Computed values

1. hafnium nickel antimonide (Hf2Ni2Sb) in P4/mbm: r2SCAN meta-GGA volume per atom 17 A^3/atom
2. YCu2GaAl intermetallic in P4/nmm: r2SCAN meta-GGA volume per atom 17 A^3/atom
3. Cu2Ni3Sn2 intermetallic in Cm: r2SCAN meta-GGA volume per atom 15 A^3/atom
4. C2N4O6SeY6 in P-3m1: r2SCAN meta-GGA volume per atom 15 A^3/atom
5. AgBi2SiTe4 in P2/m, at a pressure of 2 GPa: PET-MAD-S 1.6 (machine-learned potential) volume per atom 28 A^3/atom
6. NiAs-type niobium monosulfide in P6_3/mmc: HSE06 hybrid DFT volume per atom 15 A^3/atom [experiment: volume 15.42 Å³/atom (diffraction)]
7. SrAuSi3 in I4mm: optB88-vdW volume per atom 20 A^3/atom
8. indium gallium aluminum arsenide (InGa2Al3As6) in P3m1: DFT (PBEsol) volume per atom 24 A^3/atom
9. Be2Mg2SSe3 in P3m1: r2SCAN meta-GGA volume per atom 21 A^3/atom
10. Ti2Mo2C3 in R-3m: PET-OMat-S (machine-learned potential) volume per atom 12 A^3/atom
11. Ga3Al5P7As in R3m, -1.5% biaxial strain in the (0001) plane: MACE-MPA-0 (machine-learned potential) volume per atom 21 A^3/atom
12. B20 GeRu in P2_13: r2SCAN meta-GGA volume per atom 14 A^3/atom
13. Ba2SnBi3 intermetallic in Pnma: r²SCAN+rVV10 volume per atom 37 A^3/atom
14. Mg8RhPd2 in Immm: r2SCAN meta-GGA volume per atom 18 A^3/atom
15. Nb2MoSiGe5 in C2: HSE06 hybrid DFT volume per atom 15 A^3/atom
16. Ti3Mo2Ni in P4/mmm: DFT (PBEsol) volume per atom 15 A^3/atom